Calculated properties

| Formula | Symmetry | Case | Functional | Remark | Calculated E_gap [eV] | measured |
|---|---|---|---|---|---|---|
| PdCrIrO₆ (palladium chromium iridium oxide) | P-31c | - | hybrid DFT (HSE06) | - | 0.0 | - |
| Ba₂La₄Sb₃N₂ | I4/mmm | - | r2SCAN+rVV10 | - | 0.0 | - |
| Sr₂HgF₆ (strontium mercury fluoride) | Immm | - | hybrid DFT (HSE06) | - | 5.0 | - |
| KNaZnO2 | C2/c | (001) surface, 6.7 Å film | hybrid DFT (HSE06) | - | 2.9 | - |
| Ba3Er2O5Cl2 | I4/mmm | - | GW (G0W0@r2SCAN) | 4f levels left out | 5.9 | - |
| Zr-Sc-Zn compound ZrScZn₄ | P6₃mc | - | r2SCAN+SOC | - | 0.0 | - |
| Hf₃ZrS₈ (hafnium zirconium sulfide) | R-3m | - | SCAN0 | doubtful: the step to a band edge, which was taken from another method's bands, may not hold here | 2.6 | - |
| CoCuPtAl2 | Pmm2 | 1 + 1 superlattice | DFT (LDA) | - | 0.0 | - |
| (H3O)4(SO4)2·9H2O | Cm | - | hybrid DFT (HSE06) | - | 7.2 | - |
| Sr₂IrN₂ (strontium iridium nitride) | I4/mmm | - | hybrid DFT (HSE06) | - | 0.0 | - |
| NdCrB₄ (neodymium chromium boride) | Pbam | - | hybrid DFT (HSE06) | 4f levels left out | 0.0 | - |
| Ti-Nb-Bi compound TiNbBi | P4/nmm | - | WC | - | 0.0 | - |
| potassium hypomanganate (K₃MnO₄) | I-42m | - | hybrid DFT (HSE06) | - | 3.8 | - |
| TaNb6WC4 | P3m1 | +0.5% biaxial strain in the (0001) plane | r2SCAN-L | - | 0.0 | - |
| BaSrY4Cu2O10 | Pmc21 | - | hybrid DFT (HSE06) | - | 3.8 | - |
| MnTiSe4 | P2/m | - | hybrid DFT (HSE06) | - | 0.0 | - |
| Sr-Ni-Zn-Ga compound SrNiZnGa | R3m | - | DFT (r2SCAN) | - | 0.0 | - |
| Np2CmO6 | P-3m1 | - | DFT (r2SCAN) | - | 0.0 | - |
| SrCuSF | P4/nmm | - | hybrid DFT (HSE06) | - | 2.8 | band gap = 3.1 eV |
| K₂MnU₃O₁₁ (potassium manganese uranium oxide) | R-3c | - | r2SCAN+U | - | 1.9 | - |
| gehlenite C2AS | - | - | hybrid DFT (HSE06) | - | 6.1 | optical gap = 5.74 eV (tetragonal, powder, host absorption edge, undoped, diffuse reflectance) |
| Mg₂CdZnO₄ (magnesium cadmium zinc oxide) | P-4m2 | - | hybrid DFT (HSE06) | - | 2.9 | - |
| Ba-Ir-Ga compound BaIr₂Ga₅ | C2/m | - | hybrid DFT (HSE06) | - | 0.0 | - |
| Sr₂Mn₂P₂NH | Cmcm | - | hybrid DFT (HSE06) | - | 1.7 | - |